{"formula": "Cd2SnGeP4", "sg": "I-4", "xc": "HSE06 hybrid DFT", "theoretical least direct gap [eV]": 1.40, "theoretical band gap with spin-orbit coupling [eV]": 1.39}
{"formula": "CsEr2Cu3Se5", "sg": "Cmcm", "xc": "HSE06 hybrid DFT", "remark": "4f levels left out", "theoretical least direct gap [eV]": 2.23}
{"formula": "InNiIO6", "sg": "P42nm", "xc": "HSE06 hybrid DFT", "theoretical least direct gap [eV]": 2.57, "theoretical band gap with spin-orbit coupling [eV]": 2.54}
{"formula": "InTlFr2F6", "sg": "Fm-3m", "xc": "HSE06 hybrid DFT", "theoretical least direct gap [eV]": 5.93, "theoretical band gap with spin-orbit coupling [eV]": 5.28, "theoretical least direct gap with spin-orbit coupling [eV]": 5.79}
{"formula": "MgTeO4", "sg": "P21/c", "xc": "HSE06 hybrid DFT", "theoretical least direct gap [eV]": 3.30, "theoretical band gap with spin-orbit coupling [eV]": 3.31, "theoretical least direct gap with spin-orbit coupling [eV]": 3.31}
{"formula": "MoFr3F7", "sg": "P4/mbm", "xc": "r2SCAN+U", "theoretical least direct gap [eV]": 2.02, "theoretical band gap with spin-orbit coupling [eV]": 2.01}
{"formula": "K2HfTiO5", "sg": "Cmc21", "xc": "HSE06 hybrid DFT", "theoretical least direct gap [eV]": 5.41, "theoretical band gap with spin-orbit coupling [eV]": 5.38, "theoretical least direct gap with spin-orbit coupling [eV]": 5.40}
{"formula": "zincblende CdSe", "xc": "HSE06+D3", "theoretical least direct gap [eV]": 1.58, "theoretical band gap with spin-orbit coupling [eV]": 1.45, "density [g/cm³]": 5.73, "energy above competing phases [meV/atom]": -348, "observed": "band gap = 1.67 eV (zincblende), band gap = 1.7 eV (zincblende, 300 K), density = 5.66 g/cm³ (zinc blende)"}
{"formula": "C17H19NO3", "sg": "P21", "xc": "HSE06 hybrid DFT", "theoretical least direct gap [eV]": 3.13, "theoretical band gap with spin-orbit coupling [eV]": 3.11}
{"formula": "GaPbRbF6", "sg": "P312", "xc": "HSE06 hybrid DFT", "theoretical least direct gap [eV]": 6.10, "theoretical band gap with spin-orbit coupling [eV]": 5.46, "theoretical least direct gap with spin-orbit coupling [eV]": 5.74}
{"formula": "w-BN", "sg": "P63mc", "xc": "HSE06 hybrid DFT", "theoretical least direct gap [eV]": 9.95, "theoretical band gap with spin-orbit coupling [eV]": 6.53, "observed": "BN (hexagonal (layered), P63/mmc): smallest direct gap = 6.42 eV (film, 300 K, photocurrent excitation spectroscopy); BN (hexagonal, P63/mmc): band gap = 6.4 eV (approximate)"}
{"formula": "TlNa2KF6", "sg": "R3", "xc": "HSE06 hybrid DFT", "theoretical least direct gap [eV]": 5.50, "theoretical band gap with spin-orbit coupling [eV]": 5.44, "theoretical least direct gap with spin-orbit coupling [eV]": 5.48}
{"formula": "SnCdNa2Cl6", "sg": "R3", "xc": "HSE06 hybrid DFT", "theoretical least direct gap [eV]": 4.05, "theoretical band gap with spin-orbit coupling [eV]": 3.74, "theoretical least direct gap with spin-orbit coupling [eV]": 4.02}
{"formula": "InPtHfLi", "sg": "F-43m", "xc": "r2SCAN meta-GGA", "theoretical least direct gap [eV]": 2.02, "theoretical band gap with spin-orbit coupling [eV]": 1.21}
{"formula": "MnY4Te7", "sg": "Cm", "xc": "HSE06 hybrid DFT", "theoretical least direct gap [eV]": 0.81}
{"formula": "β-Zr2O9P2", "xc": "HSE06 hybrid DFT", "theoretical least direct gap [eV]": 6.19}